First-principles data

At the PBEsol+DMFT level, a neutral Ag vacancy in AgCrTiS4 [I212121] (28-atom cell) shows a largest persistent d-electron local moment in the paramagnet of 3.036 μB and a largest equal-time local magnetic moment of any d shell of 3.276 μB.

According to a learned potential, on a structure that the potential relaxed and DFT didn't, La2Fe4O9 [Pbam] has a mean atomic volume of the structure optimised with a machine-learned potential and not with DFT of 13.44 Å³/atom, a MLFF formation energy E_form of the MLFF-optimised structure without DFT re-optimisation of -2.361 eV atom⁻¹ and a machine-learned force field energy above the hull of competing phases (MLFF-optimised geometry, not optimised by DFT) of 140 meV/atom.

According to r2SCAN meta-GGA, LiHfIrSn [F-43m] has an a of 6.425 angstrom, a theoretical density of 12.43 g/cm³ and an average nearest-neighbor distance ⟨dNN⟩ of 2.782 angstrom.

According to r2SCAN meta-GGA, Ba2Pt4CuIn3 [P-4m2] has a lightness (L*) of 77, a colour parameter a* of 3, a b* of 5 and a C* of 6.

According to Boltzmann equation in r²SCAN, α-CuInSe₂ (temperature: 300) has a mean ratio of phonon line width to phonon frequency at room temperature (DFT-BTE, r2SCAN) of 3.23 % and a proportion of κL due to wave-like phonon tunnelling at room temperature (Boltzmann equation, r2SCAN) of 1.88 %.

According to r²SCAN+U+rVV10, Mn₂PdO₆ [P-31m] (at T = 300 K) has a median heat-carrier speed in the most thermally conductive direction of 3.9 km s⁻¹ and a median heat-carrier lifetime in the most thermally conductive direction of 24 ps.

According to r2SCAN meta-GGA, a random alloy of Zn0.5Mg0.5GeAs2 [I-42d] has an alloy mixing energy E_mix of 7.5 meV/atom, a regular-solution interaction parameter of 0.120 eV per shared site, a theoretical density of 4.70 g/cm³ and a V/V_Vegard − 1 of 0.0 %.

Experimentally, unstrained LaWN3 (R3c) has a smallest direct gap of 2.2 eV (powder). According to HISS, LaWN₃ [Pmc2₁] (cell parameters taken from YWN₃) has a calculated lowest direct bandgap of 3.179 eV.

Measurements on Na2S (Fm-3m) find a = 6.53 Å (fluorite, X-ray diffraction). At the AM05 level, antifluorite Na₂S shows an a of 6.552 angstrom.

According to r²SCAN shifted to the HSE06 gap, Tl₂MgO₄ [Imma] has a n(0) of 2.37, a high-frequency dielectric constant ε∞ of 5.60, a real part of the complex refractive index at 589 nm of 2.53, a zero-frequency electronic birefringence Δn(0) of 0.108, a birefringence value (Δn) at λ = 589 nm of 0.229 and a lowest photon energy with direct absorption coefficient α_dir ≥ 1 μm⁻¹ of 1.01 eV.

According to DFT (PBEsol), Ba₂Ag₄CuGe₃ [P-4m2] (+1.5% (001) biaxial strain, out-of-plane dimension fixed) has a calculated energy band gap of 0.00 eV.

According to r2SCAN meta-GGA, SrMgPt₂Al [I-4m2] has an average Sr Bader charge of 1.41 e, an average Mg Bader charge of 1.57 e, an average Pt Bader charge of -2.33 e and an average Al Bader charge of 1.68 e.

According to r2SCAN meta-GGA, Ba₃GaSn₂O₉ [P-3m1] has a barium 5d density of states at the Fermi energy per eV per barium atom of 0.032, a gallium 4s density of states at the Fermi energy per eV per gallium atom of 0.00, a gallium 4p density of states at the Fermi energy per eV per gallium atom of 0.008, a tin 5s density of states at the Fermi energy per eV per tin atom of 0.00, a tin 5p density of states at the Fermi energy per eV per tin atom of 0.009 and an oxygen 2p density of states at the Fermi energy per eV per oxygen atom of 0.66.

Experiment gives ScAuSn (F-43m) a thermal conductivity of 11 W/(m K) (polycrystal, 295 K, less the electrons' part, flash diffusivity with Dulong-Petit heat capacity). According to PET-OMAD-S (machine-learned potential), MgAgAs-type ScAuSn has a mean κ_lat (T = 300 K) of 9.304 W m-1 K-1 and a mean κ_lat of the monoisotopic crystal at room temperature of 9.376 W m-1 K-1.

At the MACE-MPA-0 (machine-learned potential) level, Ca₃Zn [P-6m2] shows a softest optical mode frequency at q = 0 (negative if unstable) of 56.29 cm-1.

According to r²SCAN with HSE06 band edges, the N vacancy (V_N) in Ca₆GaN₅ [P6₃/mcm] (Wyckoff position 4d (1/3, 2/3, 0)) (remark: further charges may be stable) has an emission linewidth at room temperature for hole capture by the +1 charge state of 0.34 eV.